{"compound": "orthorhombic Ga2RuMg", "space_group": "No. 63", "method": "r²SCAN", "intensity reflection coefficient at 450 nm [%]": 43, "intensity reflection coefficient at 550 nm [%]": 51, "intensity reflection coefficient at 633 nm [%]": 58, "intensity reflection coefficient at 650 nm [%]": 58}
{"compound": "amorphous (Ta2O5)0.333(TiO2)0.667", "method": "r2SCAN+rVV10", "remark": "a learned potential made the glass", "specific mass [g cm⁻³]": 6.18}
{"compound": "tetragonal InMnCu2S4", "space_group": "No. 121", "method": "r²SCAN", "square root of the per-axis mean-square displacement (MSD) of Cu at 0 K [angstrom]": 0.052, "square root of the per-axis mean-square displacement (MSD) of Mn at 0 K [angstrom]": 0.049, "square root of the per-axis mean-square displacement (MSD) of In at 0 K [angstrom]": 0.042, "square root of the per-axis mean-square displacement (MSD) of S at 0 K [angstrom]": 0.052}
{"compound": "rhombohedral Ga4InP2As3", "space_group": "No. 160", "system": "biaxially strained by +2.4% in the (0001) plane", "method": "r²SCAN", "calculated energy gap [eV]": 0.7}
{"compound": "orthorhombic BaCoSe2O6", "space_group": "No. 62", "method": "r2SCAN+U", "m*_DOS (electrons) [m_0]": 2.5, "conduction-band effective DOS at 300 K [cm⁻³]": 1e+20, "energy separation to the next conduction band of the same spin [eV]": 0.00, "m_h [m_0]": 16, "effective hole mass for density of states calculations [m_0]": 15, "valence-band effective DOS at 300 K [cm⁻³]": 1.5e+21}
{"compound": "hexagonal Zr2As", "space_group": "No. 189", "method": "r²SCAN", "number of electrons in occupied 4d states per Zr atom": 3.2, "E_F-referenced center of mass of the occupied Zr 4d partial DOS [eV]": -2.29, "number of electrons in occupied 4s states per As atom": 1.5, "E_F-referenced center of mass of the occupied As 4s partial DOS [eV]": -12.21, "number of electrons in occupied 4p states per As atom": 3.7, "E_F-referenced center of mass of the occupied As 4p partial DOS [eV]": -4.43}
{"compound": "rhombohedral AlF3(10-14)/cubic RbBr(100) stack, coincidence cell 4", "method": "r2SCAN+rVV10", "work of separation [J m⁻²]": 0.435, "shortest distance across the interface [angstrom]": 2.48, "interfacial dipole energy [eV]": 2.67}
{"compound": "Y2MgSnC", "space_group": "P4/mmm", "method": "r²SCAN", "wavelength of the reflectance dip [nm]": 460, "reflectivity at the bottom of the spectral dip [%]": 43}
{"compound": "tetragonal In2AgAsTe2", "space_group": "No. 119", "method": "r²SCAN", "lowest zone-centre optic mode frequency (negative when imaginary) [cm^-1]": 29.38, "directionally averaged lattice thermal conductivity κ_L at 300 K [W/m·K]": 2.650, "lattice thermal conductivity κ_⊥ (normal to c) at 300 K [W/m·K]": 3.042, "average lattice thermal conductivity of the isotopically pure crystal at 300 K [W/m·K]": 2.660}
{"compound": "scheelite-type MoBaO4", "method": "r²SCAN", "EFG tensor eigenvalue V_zz for Ba [×10²¹ V/m²]": -5.86, "EFG asymmetry parameter η at the Ba site": 0.00, "magnitude of the Ba quadrupole coupling constant [MHz]": 33.5, "max. NQR freq. (Ba) [MHz]": 16.7, "EFG tensor eigenvalue V_zz for Mo [×10²¹ V/m²]": 3.71, "EFG asymmetry parameter η at the Mo site": 0.00}
{"compound": "monoclinic AmCsPS4", "space_group": "No. 11", "method": "r2SCAN+rVV10 shifted to the HSE06 gap", "refractive index (589 nm, 33° from c)": 2.43, "refractive index n_b at 589 nm": 2.59, "refractive index n at 11° from [100] (λ = 589 nm)": 2.78}
{"compound": "cervantite (SbO2)", "method": "r²SCAN", "vibrational free energy F_vib at T = 50 K [meV per atom]": 67, "vibrational free energy F_vib at T = 100 K [meV per atom]": 66, "vibrational free energy F_vib at T = 200 K [meV per atom]": 56, "vibrational free energy F_vib at T = 298 K [meV per atom]": 40, "vibrational free energy F_vib at T = 600 K [meV per atom]": -47, "vibrational free energy F_vib at T = 1000 K [meV per atom]": -217}
{"compound": "RuRh", "space_group": "C2/m", "method": "r²SCAN", "net spin moment [μ_B/atom]": 0.0}
{"compound": "triclinic CrCdLi2Cl6", "space_group": "No. 1", "method": "r2SCAN+U", "formation energy relative to the convex hull [meV per atom]": 29, "volumetric mass density [g cm⁻³]": 3.07}
{"compound": "cubic ScN(100)/cubic GaSb(100) stack", "method": "r2SCAN+rVV10 with HSE06 band edges", "valence band offset of ScN with respect to GaSb [eV]": -0.72, "conduction band offset of ScN with respect to GaSb [eV]": -0.41}
{"compound": "Sr2MnSnSe5", "space_group": "Cmc21", "method": "r2SCAN+rVV10", "electron m* (∥ c) [m_0]": 0.21, "effective electron mass in the a direction [m_0]": 0.22, "electron effective mass along [010] [m_0]": 0.30}
{"compound": "Hg2Zn3Te5", "space_group": "Cm", "method": "PBEsol", "remark": "without LO-TO splitting", "highest Γ-point phonon frequency [cm^-1]": 182}
{"compound": "cubic Bi4Ca12N3Se", "space_group": "No. 229", "method": "r2SCAN+rVV10", "colour parameter L*": 64, "a* coordinate in CIELAB color space": -3, "CIE 1976 b* coordinate": -4, "C*": 5}
{"compound": "orthorhombic Ba2Ge3Si", "space_group": "No. 69", "method": "r²SCAN", "colour parameter L*": 71, "a* coordinate in CIELAB color space": -1, "CIE 1976 b* coordinate": 1, "C*": 1}
{"compound": "orthorhombic Al4Mo3Hf2", "space_group": "No. 69", "method": "r²SCAN", "bare intraband plasma frequency ħω_p [eV]": 4.15, "lowest of the three principal unscreened plasma energies [eV]": 3.63, "first (lowest) plasmon energy [eV]": 18.63, "solar absorptance α_s (opaque) [%]": 40, "T_lum (film thickness 10 nm) [%]": 17, "width of the photon-energy range with hyperbolic dispersion [eV]": 0.00}
{"compound": "triclinic C14H8Cd3N10S6", "space_group": "No. 2", "method": "r2SCAN+rVV10", "average volume per atom [Å³ per atom]": 15, "experiment": "volume = 15.24 Å³/atom (293 K, diffraction)"}
{"compound": "monoclinic HfMnK2Se4", "space_group": "No. 10", "method": "r2SCAN+rVV10", "unsigned on-site spin magnetic moment (Mn, w/ SOC) [μB]": 4.42}
{"compound": "L10 PtPd", "method": "r²SCAN", "number of electrons in occupied 4d states per Pd atom": 9.2, "E_F-referenced center of mass of the occupied Pd 4d partial DOS [eV]": -2.81, "number of electrons in occupied 5d states per Pt atom": 8.9, "E_F-referenced center of mass of the occupied Pt 5d partial DOS [eV]": -3.14}
{"compound": "WC–GaN(10-10) interface", "method": "r2SCAN with HSE06 band edges", "remark": "this method failed its lab check", "barrier height Φ_Bn [eV]": 1.21, "barrier height Φ_Bp [eV]": 1.94}